GaAl5Sb6 (space group R3), Sn substituting for Ga, 1 in 4; r2SCAN; substitution energy: 1.2 eV
BaZnCl4 (space group Pbcn), electrons; r²SCAN + SOC; highest power factor over relaxation time (with a coefficient of at least 100 microvolt per K, 300 K): 2.9 ×10¹⁰ W/(m K² s)
Mg₂Al₂Se₃Te₂ (space group P-3m1, #164), 2D sheet, layer count 2; PBEsol+D3(BJ); cleavage energy: 0.5 J/m2
TiW3P4 (space group Pm), (210) surface; r2SCAN; surface energy: 1.8 J/m2
Mg3In (space group P63/mmc); r2SCAN; states at the Fermi level per eV per atom of its element (In 5s): 0.088; states at the Fermi level per eV per atom of its element (In 5p): 0.62
ordered W₀.₅Mo₀.₅Ru (space group Cmmm, #65); PBEsol; lowest optical phonon at the zone centre (negative if imaginary): 71.84 cm⁻¹; electron-phonon coupling constant λ: 0.907; electrons' mean free path at 300 K: 4.291 nm
Sc2TiAuO (space group P4/mmm); r2SCAN; interband ε2 (0.5 eV): 37; interband ε2 (0.75 eV): 32; interband ε2 (1 eV): 25; interband ε2 (1.25 eV): 21; interband ε2 (1.5 eV): 20; interband ε2 (2 eV): 21
α-tin (space group Fd-3m, #227), biaxially strained by +1.2% in the (001) plane; r²SCAN+rVV10; volume: 35 Å³/atom [experimental value: unstrained Sn (Fd-3m): volume 34.19 Å³/atom (diffraction)]
Sr₂AgHgSnBi(01-12) surface (space group P3m1, #156); r²SCAN+rVV10 (remark: perhaps lowered by a distortion); surface energy: 0.7 J/m2
MnAlTe4 (space group P2/m); r²SCAN+rVV10; band centre from the Fermi level (filled shells, Te 5p): -2.55 eV
wollastonite (calcium metasilicate) (space group P-1, #2), (10-1) face, terminated by O (out of Ca₂O), with 2 Ca (out of Ca₂O) and O beneath, from the bulk band edges; r2SCAN; surface electron affinity: 0.4 eV
ZnMnWO₆ (space group P4₂nm, #102); r²SCAN+U; rms displacement along one axis at 0 K (Zn): 0.042 Å; rms displacement along one axis at 0 K (Mn): 0.034 Å; rms displacement along one axis at 0 K (W): 0.026 Å; rms displacement along one axis at 0 K (O): 0.053 Å
Ba₅SiBi₂ (space group Pnma, #62); r²SCAN + SOC; valence spin splitting: 0.00 meV; valence spin splitting coefficient α: 0.00 eV Å; conduction spin splitting: 0.00 meV; conduction spin splitting coefficient α: 0.00 eV Å
aluminum nitride (11-20)/silicon(110); r²SCAN+rVV10; work of separation: 2.28 J/m²; shortest distance across: 1.80 Å; interface dipole: -1.39 eV
niobium phosphide (001)/platinum(111); r²SCAN+rVV10; shortest distance across: 2.58 Å
GdMnRuSn₂ (space group I-4m2, #119); PET-OMat-S (machine-learned potential); formation energy: -0.2 eV/atom
MgGaRhO₄ (space group Imma, #74); r²SCAN + SOC (remark: The undoped crystal's own electrons and holes change the coefficient by 10 μV/K or more up to 10¹⁸ per cm³ at 900 K, and the second set's often at heavier doping and lower temperature too. Those values hang on the gap, and on giving electrons and holes the same relaxation time. r2SCAN usually makes a gap too narrow. HSE06 gives these bands a gap of 2.60 eV); undoped conductivity over relaxation time (a, 600 K): 0.00015 ×10¹⁸ per Ω m s; undoped conductivity over relaxation time (a, 900 K): 0.0093 ×10¹⁸ per Ω m s; undoped conductivity over relaxation time (b, 600 K): 0.00013 ×10¹⁸ per Ω m s; undoped conductivity over relaxation time (b, 900 K): 0.0084 ×10¹⁸ per Ω m s; undoped conductivity over relaxation time (c, 600 K): 0.00016 ×10¹⁸ per Ω m s; undoped conductivity over relaxation time (c, 900 K): 0.0098 ×10¹⁸ per Ω m s
Sc2Zr3Ge4 (space group P21/c); r2SCAN; elastic constant (C11): 206 GPa; elastic constant (C12): 66.9 GPa; elastic constant (C13): 62.9 GPa; elastic constant (C22): 207 GPa; elastic constant (C23): 68.0 GPa; elastic constant (C33): 204 GPa
Tl₂SrThCl₈ (space group Pmmm, #47); r²SCAN+rVV10; electrons per atom (filled shells, Tl 6s): 2.0; band centre from the valence band top (filled shells, Tl 6s): -2.87 eV; electrons per atom (filled shells, Tl 6p): 0.7; electrons per atom (filled shells, Th 6d): 1.9; electrons per atom (filled shells, Th 5f): 0.6; band centre from the valence band top (filled shells, Th 5f): -2.18 eV
PbPt₂O₄(100) surface (space group P-1, #2), O-terminated, with O and 3 Pt beneath; r2SCAN; work function: 5.4 eV
Ti₄Mo₃Pt (space group Pmmm, #47); r2SCAN; states at the Fermi level per eV per atom of its element (Ti 3d): 0.85; states at the Fermi level per eV per atom of its element (Mo 4d): 1.04; states at the Fermi level per eV per atom of its element (Pt 5d): 0.22
Sr₆N₂OF₃ (space group C2/m, #12); PBEsol; shortest distance between two atoms: 2.538 Å
Si₄₄B₁₈H₃₈ glass (at.%, 1.761 g/cm3); r²SCAN+rVV10 (remark: a learned potential made the glass; the alloy has partly unmixed; this method failed its lab check; its conductivities tend to be low); Allen-Feldman thermal conductivity at 300 K: 0.449 W/(m K); thermal diffusivity at 300 K: 0.265 mm²/s
La3Rh7P2 (space group Cmmm); r2SCAN; unscreened plasma energy of free electrons: 3.27 eV; least unscreened plasma energy over polarisations: 2.74 eV; lowest plasmon: 11.92 eV; sunlight absorbed by an opaque piece: 43 %; daylight through a 10 nm film: 21 %; width of hyperbolic range: 0.00 eV